Benchmark for tetragonal SrMoO4

### Formation energy
| source | value | notes |
|---|---|---|
| PBEsol | -2.612 eV/atom | calculated |
| BEEF-vdW, with its ensemble's spread | -2.633 eV/atom | calculated |
| revTPSS | -2.52 eV/atom | calculated |
| RPA, on the r2SCAN structure | -2.65 eV/atom | calculated |
| LDA | -2.883 eV/atom | calculated |
| PBE0 | -2.59 eV/atom | calculated |
| the RPA on formation and cohesion (on PBEsol's orbitals) | -2.62 eV/atom | calculated |
| PBE | -2.579 eV/atom | calculated |
| HSEsol | -2.618 eV/atom | calculated |
| RPA@r2SCAN | -2.653 eV/atom | calculated |
| r2SCANh | -2.749 eV/atom | calculated |
| revPBE+D3 | -2.504 eV/atom | calculated |
| r²SCAN | -2.772 eV/atom | calculated |
| HSE06 | -2.573 eV/atom | calculated |
| measured | -1549 kJ/mol, or -2.676 eV/atom | formation enthalpy, 298 K, Kubaschewski's thermochemical tables |
| measured | -370 kcal/mol, or -2.67 eV/atom | formation enthalpy, 298 K |
| measured | -369.8 kcal/mol, or -2.673 eV/atom | formation enthalpy, 298 K |

### Density
| source | value | notes |
|---|---|---|
| r2SCANh | 4.71 g/cm³ | calculated |
| HSE06 | 4.65 g/cm³ | calculated |
| PBEsol | 4.755 g/cm³ | calculated |
| r2SCAN+rVV10 | 4.77 g/cm³ | calculated |
| r2SCAN+U | 4.69 g/cm³ | calculated |
| rev-vdW-DF2 | 4.67 g/cm³ | calculated |
| derived from the RPA on the volume (on r2SCAN's orbitals) | 4.71 g/cm³ | calculated |
| r²SCAN | 4.69 g/cm³ | calculated |
| vdW-DF-cx | 4.73 g/cm³ | calculated |
| PBE | 4.518 g/cm³ | calculated |
| measured | 4.662 g/cm³ | scheelite |
| measured | 4.701 g/cm³ | tetragonal, 298 K |

### Poisson's ratio
| source | value | notes |
|---|---|---|
| r²SCAN | 0.29 | calculated |
| LDA | 0.314 | calculated |
| PET-OMAD-S (machine-learned potential) | 0.298 | calculated |
| PBEsol | 0.298 | calculated |
| PET-OMat-S (machine-learned potential) | 0.294 | calculated |
| measured | 0.278 | 298 K, Hill average from single-crystal elastic constants, ultrasonic pulse |

### C11
| source | value | notes |
|---|---|---|
| LDA | 137.6 GPa | calculated |
| PET-OMat-S (machine-learned potential) | 106.1 GPa | calculated |
| PBEsol | 120.2 GPa | calculated |
| PET-OMAD-S (machine-learned potential) | 115.9 GPa | calculated |
| r²SCAN | 123.3 GPa | calculated |
| measured | 119 GPa | ultrasound velocities |

### Heat capacity at 300 K
| source | value | notes |
|---|---|---|
| PBEsol | 116.7 J/(K mol SrMoO4) | calculated |
| PET-OMAD-S (machine-learned potential) | 117.2 J/(K mol SrMoO4) | calculated |
| r2SCAN, quasi-harmonic to first order, at constant pressure, with the electrons' part, if any | 115.8 J/(K mol SrMoO4) | calculated |
| first-order quasi-harmonic phonons in HSE06 (with r2SCAN's k-mesh correction) | 115.8 J/(K mol SrMoO4) | calculated |
| r²SCAN | 115.8 J/(K mol SrMoO4) | calculated |
| measured | 116.7 J/(mol K) | heat capacity, 298.15 K, low-temperature calorimetry |
| measured | 27.982 cal/(mol K) | heat capacity, 298 K |

### Bulk modulus
| source | value | notes |
|---|---|---|
| PBEsol | 72.04 GPa | calculated |
| LDA | 84.57 GPa | calculated |
| AFQMC on the volume (with the RPA's size correction) | 70.5 GPa | calculated |
| the RPA on the bulk modulus (on r2SCAN's orbitals) | 72 GPa | calculated |
| r2SCAN+rVV10 | 78 GPa | calculated |
| PET-OMAD-S (machine-learned potential) | 69.25 GPa | calculated |
| r²SCAN | 73 GPa | calculated |
| PET-OMat-S (machine-learned potential) | 62.91 GPa | calculated |
| r2SCAN+U | 73 GPa | calculated |
| measured | 72.6 GPa | adiabatic, Hill average from single-crystal elastic constants, ultrasonic pulse |
| measured | 73 GPa | from elastic constants compiled in Landolt-Börnstein |
| measured | 71 GPa | scheelite, powder, 300 K, high-pressure x-ray diffraction |
| measured | 69.86 GPa | 298 K, adiabatic, Hill average from single-crystal elastic constants, ultrasonic pulse |

### Lattice constant c
| source | value | notes |
|---|---|---|
| rev-vdW-DF2 | 12.01 Å | calculated |
| r2SCAN0 | 11.92 Å | calculated |
| HSE06 | 12.06 Å | calculated |
| PBEsol | 11.9 Å | calculated |
| MS2 | 11.98 Å | calculated |
| vdW-DF3-opt2 | 11.97 Å | calculated |
| LDA | 11.64 Å | calculated |
| vdW-DF2 | 12.31 Å | calculated |
| PBE | 12.19 Å | calculated |
| r²SCAN | 11.98 Å | calculated |
| r2SCAN+D3 | 11.92 Å | calculated |
| revPBE | 12.4 Å | calculated |
| PBE+U | 12.17 Å | calculated |
| PBE0 | 12.04 Å | calculated |
| measured | 12.019 Å | scheelite, laboratory powder x-ray diffraction |
| measured | 11.94 Å | scheelite |

### Thermal expansion at 300 K
| source | value | notes |
|---|---|---|
| r²SCAN | 12.04 10⁻⁶/K | calculated |
| fully quasi-harmonic phonons in HSE06 (with r2SCAN's k-mesh correction) | 15.4 10⁻⁶/K | calculated |
| PET-OMAD-S (machine-learned potential) | 12.6 10⁻⁶/K | calculated |
| PBEsol | 12.54 10⁻⁶/K | calculated |
| first-order quasi-harmonic phonons in HSE06 (with r2SCAN's k-mesh correction) | 14.2 10⁻⁶/K | calculated |
| r2SCAN, quasi-harmonic to first order | 12.2 10⁻⁶/K | calculated |
| measured | 11.5 10⁻⁶/K | powder, 298 to 1273 K, high-temperature X-ray diffraction |

### Transverse speed of sound
| source | value | notes |
|---|---|---|
| vdW-DF2 | 2.75 km/s | calculated |
| BLYP | 2.59 km/s | calculated |
| LDA | 2.69 km/s | calculated |
| PET-OMat-S (machine-learned potential) | 2.575 km/s | calculated |
| AM05 | 2.61 km/s | calculated |
| rVV10 | 2.76 km/s | calculated |
| PBEsol | 2.66 km/s | calculated |
| optB88-vdW | 2.75 km/s | calculated |
| r2SCAN+D4 | 2.79 km/s | calculated |
| BEEF-vdW | 2.62 km/s | calculated |
| MS2 | 2.74 km/s | calculated |
| r²SCAN | 2.76 km/s | calculated |
| PBE | 2.6 km/s | calculated |
| optB86b-vdW | 2.73 km/s | calculated |
| measured | 2.712 km/s | Hill average from single-crystal elastic constants, ultrasonic pulse |
| measured | 2.83 km/s | 298 K, Hill average from single-crystal elastic constants, ultrasonic pulse |

### Longitudinal speed of sound
| source | value | notes |
|---|---|---|
| PBE | 4.8 km/s | calculated |
| PET-OMAD-S (machine-learned potential) | 4.853 km/s | calculated |
| optB86b-vdW | 5.03 km/s | calculated |
| rev-vdW-DF2 | 5 km/s | calculated |
| r²SCAN | 5.08 km/s | calculated |
| revPBE+D3 | 4.87 km/s | calculated |
| PET-OMat-S (machine-learned potential) | 4.77 km/s | calculated |
| AM05 | 4.81 km/s | calculated |
| PBE+U | 4.8 km/s | calculated |
| PBEsol | 4.957 km/s | calculated |
| r2SCAN+D3 | 5.14 km/s | calculated |
| LDA | 5.11 km/s | calculated |
| revPBE | 4.56 km/s | calculated |
| rVV10 | 5.12 km/s | calculated |
| measured | 5.106 km/s | 298 K, Hill average from single-crystal elastic constants, ultrasonic pulse |
| measured | 5.079 km/s | Hill average from single-crystal elastic constants, ultrasonic pulse |